{"compound": "SrCaTi2O6", "space_group": "Pmc21", "method": "HSE06", "theoretical least direct gap [eV]": 3.93, "theoretical band gap with spin-orbit coupling [eV]": 3.87}
{"compound": "MgRh2In", "space_group": "P4/mmm", "method": "r2SCAN", "permittivity at 633 nm (ε1)": -1.6, "permittivity at 633 nm (ε2)": 18}
{"compound": "Be10Si3O16", "space_group": "P-4", "method": "r2SCAN", "density [g/cm³]": 3.08, "energy above competing phases [meV/atom]": 96, "cohesive energy [eV/atom]": 6.24}
{"compound": "Na3PbIn3Br8", "space_group": "R-3m", "method": "r²SCAN+rVV10", "field gradient Vzz (Na) [×10²¹ V/m²]": -0.088, "field gradient's asymmetry (Na)": 0.27, "quadrupole coupling size (Na) [MHz]": 0.221, "highest NQR line (Na) [MHz]": 0.112, "field gradient Vzz (Pb) [×10²¹ V/m²]": 1.89, "field gradient's asymmetry (Pb)": 0.00}
{"compound": "SiTe2", "space_group": "I-42d", "system": "(101) surface", "method": "r²SCAN+rVV10", "remark": "may be polar", "surface energy [J/m²]": 0.62}
{"compound": "szomolnokite (FeSO4·H2O)", "space_group": "C2/c", "method": "r²SCANh, Reuss's bound, as under hydrostatic pressure", "bulk modulus [GPa]": 48, "observed": "bulk modulus 45 GPa (high-pressure diffraction)"}
{"compound": "VCrP4", "space_group": "Cm", "method": "r2SCAN", "bulk modulus [GPa]": 161}
{"compound": "RbK2MoO4", "space_group": "Fmm2", "method": "HSE06", "theoretical least direct gap [eV]": 2.15}
{"compound": "Ca4Zn2Ga", "space_group": "R-3m", "method": "r2SCAN", "plasma frequency [eV]": 3.09, "rms Fermi velocity [×10⁵ m/s]": 3.97, "resistivity times mean free path [×10⁻¹⁶ Ω m²]": 23.0, "lowest plasma frequency [eV]": 3.07, "highest plasma frequency [eV]": 3.10, "resistivity times mean free path along best axis [×10⁻¹⁶ Ω m²]": 21.9}
{"compound": "FeTaNb2Se10", "space_group": "Pm", "method": "r²SCAN+rVV10", "theoretical band gap [eV]": 0.00}
{"compound": "LaMg9Ga3", "space_group": "C2/m", "method": "r2SCAN", "resistivity times mean free path along worst axis [×10⁻¹⁶ Ω m²]": 26.5}
{"compound": "TlSnBr2F", "space_group": "P21/m", "method": "r²SCAN+rVV10", "mean Bader charge (Tl) [e]": 0.78, "mean Bader charge (Sn) [e]": 1.28, "mean Bader charge (Br) [e]": -0.63, "mean Bader charge (F) [e]": -0.79}